Calculated properties

At the r2SCAN meta-GGA level, a neutral Ca vacancy in BaCaCuBiO5 [P4mm] (36-atom cell, from the pure elements) shows an E_f of 7.27 eV.
According to DFT (PBEsol), VTi2ZnN2 [P63/mmc, #194] has a modulus of elasticity in shear of 110 GPa and a Young's modulus of 275 GPa.
At the DFT (PBEsol) level, TaNO [I41md, #109] (remark: doubtful: two programs disagree under PBEsol) shows a lattice thermal conductivity in the c direction at 300 K of 6.149 W m⁻¹ K⁻¹.
At the r2SCAN meta-GGA level, DySCl [P21/c, #14] (at 300 K) shows a phonon thermal conductivity along the a axis of 2.0 W m⁻¹ K⁻¹, a κ_lat (b axis) of 2.8 W m⁻¹ K⁻¹ and a phonon thermal conductivity parallel to c of 3.2 W m⁻¹ K⁻¹.
According to r2SCAN meta-GGA, the (001) surface of CaMg11Al [C2/m] has an E_surf of 0.79 J/m^2.
According to r2SCAN meta-GGA, Cd8Pt4Ca3 [Fm-3m, #225] has a volume per atom of 20.7 Å³/atom. Experimentally, it has a volume of 20.55 Å³/atom (293 K, diffraction).
At the r2SCAN meta-GGA level, Mn2Sr2O4Te [Pnma, #62] shows a modulus of elasticity in shear of 36.7 GPa, a Young's modulus of 94.0 GPa, a Poisson ratio (ν) of 0.28, a crystallographic density D_x of 4.97 g/cc, a bulk modulus of elasticity of 71.9 GPa and a universal anisotropy index (5G_V/G_R + K_V/K_R − 6) of 0.30.
According to r2SCAN+U+rVV10, VCeCl6 [C2/m, #12] has a Ce atomic magnetic moment μ(Ce) of 0.90 Bohr magnetons and a V atomic magnetic moment μ(V) of 1.83 Bohr magnetons.